lautite (CuAsS) (Pnma): theory against experiment

Volume
- calculated, PET-MAD-S 1.6 (machine-learned potential): 19.34 Å³/atom
- calculated, hybrid DFT (HSE06): 19.64 Å³/atom
- calculated, DFT (r2SCAN): 19.27 Å³/atom
- calculated, RPBE: 21.34 Å³/atom
- calculated, DFT (PBE): 19.96 Å³/atom
- calculated, r²SCAN+D4: 19 Å³/atom
- calculated, SevenNet-0 (machine-learned potential): 19.84 Å³/atom
- calculated, DFT-LDA: 18.41 Å³/atom
- calculated, DFT (PBEsol): 18.89 Å³/atom
- calculated, SG4: 18.81 Å³/atom
- calculated, PET-OMat-S (machine-learned potential): 19.72 Å³/atom
- calculated, MACE-MPA-0 (machine-learned potential): 20.08 Å³/atom
- calculated, SevenNet-l3i5 (machine-learned potential): 19.86 Å³/atom
- calculated, HSE06+D3: 18.7 Å³/atom
- expt.: 19.35 Å³/atom (298 K, diffraction)
- expt.: 19.37 Å³/atom (diffraction)

Formation energy
- calculated, hybrid DFT (HSE06): -0.259 eV/atom
- calculated, PET-OMAD-S (machine-learned potential): -0.189 eV/atom
- calculated, PET-MAD-S 1.6 (machine-learned potential): -0.26 eV/atom
- calculated, DFT (PBEsol): -0.188 eV/atom
- calculated, DFT-LDA: -0.242 eV/atom
- calculated, HSE06+D3: -0.22 eV/atom
- calculated, r²SCAN+D4: -0.239 eV/atom
- calculated, MACE-MPA-0 (machine-learned potential): -0.18 eV/atom
- calculated, DFT (PBE): -0.182 eV/atom
- calculated, SG4: -0.138 eV/atom
- calculated, PET-OMat-S (machine-learned potential): -0.177 eV/atom
- calculated, SevenNet-l3i5 (machine-learned potential): -0.18 eV/atom
- calculated, DFT (r2SCAN): -0.245 eV/atom
- calculated, WC: -0.154 eV/atom
- expt.: -64.11 kJ/mol, or -0.2215 eV/atom (formation enthalpy, 298 K, EMF with Cu+ solid electrolyte)
- expt.: -64.3 kJ/mol, or -0.222 eV per atom (formation enthalpy, at 298 K, by electromotive force measurements)

Entropy at 300 K
- calculated, DFT (PBEsol): 97.59 J/(K mol CuAsS)
- expt.: 109 J/(mol K) (standard entropy, 298 K, EMF with Cu+ solid electrolyte)